At the r²SCAN level, fluorite-type PtAl2 shows an atomic volume of 17.2 A^3/atom. Experiment gives it a volume of 17.20 Å³/atom (diffraction).
At the r²SCAN level, Cs3InSe3 [P6_3/m] shows an atomic volume of 48.9 A^3/atom.
At the r2SCAN+rVV10 level, Mg4Fe3O7 [R-3m] shows an atomic volume of 9.4 A^3/atom.
According to LDA, rock-salt YSe [Fm-3m] has an atomic volume of 22.5 A^3/atom. Measurements on it find a volume of 23.19 Å³/atom (diffraction).
At the PET-OMat-S (machine-learned potential) level, cubic perovskite CsCaF3 [Pm-3m] (at 2 GPa) shows an atomic volume of 18.5 A^3/atom.
At the r2SCAN+rVV10 level, Si2Se3F2 [Pmn2_1] shows an atomic volume of 25.0 A^3/atom.
At the r²SCAN level, LiZnGaS2 [R3m] shows an atomic volume of 18.5 A^3/atom.
According to r²SCAN, LiMn6Sn6 [P6/mmm] has an atomic volume of 19.4 A^3/atom.
According to r2SCAN+D4, GeCH6 [R3] has an atomic volume of 11.5 A^3/atom.
According to r²SCAN, orthorhombic CuTe has an atomic volume of 24.1 A^3/atom. In the lab, it shows a volume of 22.45 Å³/atom (diffraction).
According to PBE+D3(BJ), CrO3 [Ama2] has an atomic volume of 14.6 A^3/atom. Experiment gives it a volume of 14.71 Å³/atom (diffraction).
According to MACE-MPA-0 (machine-learned potential), TiNi2Sn [Fm-3m] has an atomic volume of 14.3 A^3/atom. Measurements on TiNi2Sn (Fm-3m) find a volume of 14.11 Å³/atom (diffraction).
According to optB86b-vdW, (NF4)(BF4) [P-43m] has an atomic volume of 12.3 A^3/atom.
At the PBEsol level, L12 YIn3 shows an atomic volume of 23.8 A^3/atom. Measurements on it find a volume of 24.33 Å³/atom (diffraction).
At the PBEsol level, Ru2GeHf [P4/mmm] shows an atomic volume of 15.0 A^3/atom.
At the r2SCAN+rVV10 level, PrRuRh2B2 [P6_222] shows an atomic volume of 13.3 A^3/atom.
According to PBE, 3C-SiC [F-43m] (-1% [001] uniaxial strain) has an atomic volume of 10.4 A^3/atom. Measurements on unstrained SiC (F-43m) find a volume of 10.35 Å³/atom (diffraction).
According to r²SCAN, NaSrSb [Pnma] has an atomic volume of 32.0 A^3/atom.
According to r²SCAN, Y4Pt3 [P4/mmm] has an atomic volume of 23.7 A^3/atom.
At the r²SCAN level, NbMoN [P3m1] shows an atomic volume of 13.0 A^3/atom.
According to r²SCAN, Ta2Ru5B4 [Pbam] has an atomic volume of 11.5 A^3/atom.
According to r2SCAN+rVV10, NaZn2Bi2 [I4/mmm] has an atomic volume of 26.1 A^3/atom.
According to r2SCAN+rVV10, SrMgP2O7 [C2/c] has an atomic volume of 13.9 A^3/atom. Measurements on SrMgP2O7 (P21/c) find a volume of 12.72 Å³/atom (293 K, diffraction).
At the HSE06 level, CsFe2O4 [P1] shows an atomic volume of 19.6 A^3/atom.